Computed values

When Sr2Cu5Zn5 (Pmmm) is calculated with r2SCAN, the cell volume per atom is 16.9 Å³/atom. We ran r2SCAN on monoclinic CaTiSi2O7 (C2) and found that its cell volume per atom is 11.4 Å³/atom. We ran PET-MAD-S 1.6 (machine-learned potential) on hexagonal nickel nitride (-3% axial strain in the [11-20] direction) and found that its cell volume per atom is 9.5 Å³/atom. When orthorhombic BaSr3Cd4Bi4S2 (Amm2) (1.5 GPa) is calculated with PBEsol, the cell volume per atom is 30.0 Å³/atom. When trigonal BaInFeF6 (P3m1) is calculated with r2SCAN+rVV10, the cell volume per atom is 14.6 Å³/atom. When LiSr2NTe (P4/mmm) is calculated with r2SCAN, the cell volume per atom is 23.8 Å³/atom. We ran r2SCAN+rVV10 on hexagonal hafnium monosulfide (P63mc) and found that its cell volume per atom is 20.6 Å³/atom. When tetragonal silver gallium sulfide (P-4m2) is calculated with SevenNet-0+D3(BJ) (machine-learned potential), the cell volume per atom is 21.2 Å³/atom. When AgGaS2 (I-42d) is measured, the volume is 21.30 Å³/atom (diffraction). We ran r2SCAN on rhombohedral SmFe2H6 (R3m) (spin-restricted) and found that its cell volume per atom is 7.3 Å³/atom. We ran r2SCAN on UNiSn (F-43m) and found that its cell volume per atom is 21.9 Å³/atom. Experimentally, UNiSn (F-43m) has a volume of 21.68 Å³/atom (diffraction). We ran r2SCAN+U on monoclinic NaNi3O6 (C2/m) and found that its cell volume per atom is 11.5 Å³/atom. We ran r2SCAN+rVV10 on cubic Cs2NaSmBr6 (Fm-3m) and found that its cell volume per atom is 36.2 Å³/atom.